First-principles data

formula; symmetry; system; lab value; functional; remark; cell volume per atom [Å3/atom]
tetragonal Li2RaGeSe4; I-42m; biaxially strained by -1.6% in the (001) plane; -; PBEsol; -; 26
orthorhombic Li7CuSi2; Pnma; -; -; r²SCAN; -; 15
orthorhombic Nb2Rh3Ir3; Pmmm; -; -; r²SCAN; -; 15
hexagonal ferric fluoride (FeF3); P6/mmm; -; FeF3 (R-3c): volume 12.98 Å³/atom (diffraction); r2SCAN+U; -; 16
Ir2SnGe; Pmmn; -; -; r²SCAN; -; 18
Ta2C; P-31m; -; Ta2C (P-3m1): volume 13.77 Å³/atom (293 K, diffraction); LDA; -; 13
rhombohedral Y3ScZn4; R-3m; -; -; r²SCAN; -; 22
monoclinic BaNd2Ti3O10; P21/m; -; volume 12.99 Å³/atom (diffraction); r2SCAN+D4; it relaxed far from the starting structure; 13
6H-perovskite Ba3CaSb2O9; -; -; volume 15.42 Å³/atom (298 K, diffraction); r²SCAN; -; 16
lead-tin yellow type I (Pb2SnO4); P42/mbc; -; -; r²SCAN; -; 18
rhombohedral SrAl2Sb2O7; R-3; -; -; r²SCAN; -; 16
CsHgBr3; P3121; -; CsHgBr3 (P32): volume 37.04 Å³/atom (296 K, diffraction); r2SCAN+rVV10; -; 36
orthorhombic Au3Si; Cmmm; -; -; PBEsol; -; 17
hexagonal SrPd2Al3; P6/mmm; -; -; r2SCAN+rVV10; -; 19
rhombohedral In2Ta3Se6; R32; -; -; r²SCAN; -; 25
Ni5InSn2; Cmmm; -; -; PBEsol; -; 14